DFT results

| crystal | symmetry | system | observed | functional | remark | result |
|---|---|---|---|---|---|---|
| Ba2Rh3Pt | R-3m | - | - | r²SCAN | the magnetic order is undecided | total magnetic moment per atom 0.11 Bohr magnetons per atom |
| AgBiHgI6 (silver bismuth mercury iodide) | C2, monoclinic | - | - | HSE | - | calculated bandgap energy 1.98 eV |
| NbAlC (niobium aluminum carbide) | P4/nmm, tetragonal | - | - | GGA-PBEsol | - | DOS near E_F (about ±0.2 eV) 0.441 states/eV per atom; ħω_p (directional average) 5.799 eV; free-carrier plasma energy in the ab plane 6.355 eV; c-axis Drude plasma frequency 4.484 eV; mean ρ_0 × λ over crystal directions 10.10 10⁻¹⁶ Ω m²; product of resistivity and electron mean free path in the ab plane 8.577 10⁻¹⁶ Ω m² |
| BaAu2Bi2 intermetallic | P4/nmm, tetragonal | - | - | r²SCAN+rVV10, from the optical spectrum | - | Drude plasma energy ħω_p 4.20 eV |
| YbCu2Ge2 (ytterbium copper germanide) | I4/mmm, tetragonal | - | resistivity 20 μΩ cm (polycrystal, 295 K) | r²SCAN | - | ρ(300 K) 10.0 μΩ-cm |
| Eu3HF5 | Amm2, orthorhombic | - | - | r²SCAN | - | volumetric mass density 6.99 g/cm3; energy above the convex hull of competing phases 16 meV/atom; cohesive energy 4.98 eV atom⁻¹ |
| YbCrSb | P4/nmm | - | - | r²SCAN+rVV10 | - | cell volume per atom 23.3 A^3/atom |
| silver thioarsenite (Ag3AsS3) | R3c, rhombohedral | Si(As), 1 of 4 replaced | - | DFT-LDA | doubtful: the moment doesn't fit the electron count, so bands are partly filled on this k-mesh | net spin magnetic moment per cell 0.849 μ_B; maximum spin magnetic moment on a single atom 0.233 μ_B |